Calculated properties

According to r²SCAN, LuMgAu2 (Fm-3m) has a formation energy relative to the convex hull of 0.0 meV/atom, a cohesive energy Ec of 4.02 eV per atom, a N(EF) of 0.42 per eV per atom, a bare electronic specific heat coefficient γ of 4.00 mJ/(mol K²), a crystallographic density Dx of 12.56 g/cm³ and a formation energy with SOC of -0.819 eV per atom. At the r2SCAN+rVV10 level, Ta2PtSe6 (C2/m) shows a formation energy relative to the convex hull of 0.0 meV/atom, a cohesive energy Ec of 5.12 eV per atom, a N(EF) of 0.15 per eV per atom, a bare electronic specific heat coefficient γ of 3.15 mJ/(mol K²), a crystallographic density Dx of 8.53 g/cm³ and a formation energy with SOC of -0.772 eV per atom. At the r²SCAN level, α-titanium (Ti) shows a wavenumber of the lowest-lying optical phonon at the Brillouin zone centre (negative if imaginary) of 147.2 cm^-1, a coefficient of linear expansion at 300 K averaged over the three principal axes of 7.160 ×10⁻⁶ K⁻¹, a Grüneisen constant γ at 300 K of 1.099, a Cp(300 K) of 24.10 J/(mol K) and an entropy S at T = 298.15 K of 30.62 J/(mol K). As measured, it has a linear thermal expansion coefficient of 8.41 10⁻⁶/K (α, 273 to 373 K), a Grüneisen parameter of 1.15 (295 K, from tabulated expansion), a heat capacity of 25.02 J/(mol K) (α, 298 K) and a standard entropy of 30.8 J/(mol K) (298 K). At the r²SCAN level, Hf2Pd2Au (Cmcm) shows a formation energy relative to the convex hull of 33 meV/atom, a cohesive energy Ec of 5.59 eV per atom, a N(EF) of 0.50 per eV per atom, a bare electronic specific heat coefficient γ of 5.95 mJ/(mol K²), a crystallographic density Dx of 14.24 g/cm³ and a formation energy with SOC of -0.742 eV per atom. According to r2SCAN+rVV10, a-Al–Si–O–N (24.5 at.% Al, 17.7 at.% Si, 28.9 at.% O and 28.9 at.% N) (remark: a learned potential made the glass) has a vibrational entropy S_vib at 300 K of 1.43 k_B per atom and an E_ZPE of 100 meV/atom. At the r²SCAN level, BaInGe (P63/mmc) shows a formation energy relative to the convex hull of 19 meV/atom, a cohesive energy Ec of 3.40 eV per atom, a N(EF) of 0.45 per eV per atom, a bare electronic specific heat coefficient γ of 3.18 mJ/(mol K²) and a crystallographic density Dx of 5.70 g/cm³. According to r²SCAN, Pd2Pt2P (Ccc2) has a formation energy relative to the convex hull of 25 meV/atom, a cohesive energy Ec of 4.94 eV per atom, a N(EF) of 0.55 per eV per atom, a bare electronic specific heat coefficient γ of 6.45 mJ/(mol K²), a crystallographic density Dx of 14.22 g/cm³ and a formation energy with SOC of -0.334 eV per atom. At the r2SCAN, harmonic level, magnesium selenide (MgSe) (P-43m) shows an edge wavenumber ratio ν_high/ν_low for the first gap in the r2SCAN lattice vibration spectrum (1 in the absence of a gap) of 1.18, a zero-point energy (ZPE) calculated with r2SCAN of 35.6 meV/atom and a vibrational entropy S_vib at 298 K (r2SCAN) of 65.0 J/(mol K). In experiments on MgSe (rock salt, Fm-3m), the standard entropy is 62.76 J/(mol K) (298 K). At the r²SCAN level, ZrAgZn14 (Amm2) shows a formation energy relative to the convex hull of 93 meV/atom, a cohesive energy Ec of 1.86 eV per atom, a N(EF) of 0.23 per eV per atom, a bare electronic specific heat coefficient γ of 8.8 mJ/(mol K²) and a crystallographic density Dx of 7.57 g/cm³. At the r²SCAN level, PdCuIn4 (P4/mmm) shows a formation energy relative to the convex hull of 2 meV/atom, a cohesive energy Ec of 3.22 eV per atom, a N(EF) of 0.34 per eV per atom, a bare electronic specific heat coefficient γ of 4.86 mJ/(mol K²) and a crystallographic density Dx of 8.19 g/cm³. According to r²SCAN, Y6RhO12 (R-3) has a heat capacity at 50 K and constant volume of 51 J/(mol K), a heat capacity at 100 K and constant volume of 154 J/(mol K), a heat capacity at 200 K and constant volume of 304 J/(mol K), a heat capacity at 298 K and constant volume of 378 J/(mol K), a heat capacity at 600 K and constant volume of 445 J/(mol K) and a heat capacity at 1000 K and constant volume of 464 J/(mol K). According to r2SCAN+U+rVV10, FeBr2F2 (Cmmm) has a formation energy relative to the convex hull of 140 meV/atom, a N(EF) of 0.12 per eV per atom, a bare electronic specific heat coefficient γ of 1.35 mJ/(mol K²) and a crystallographic density Dx of 4.22 g/cm³.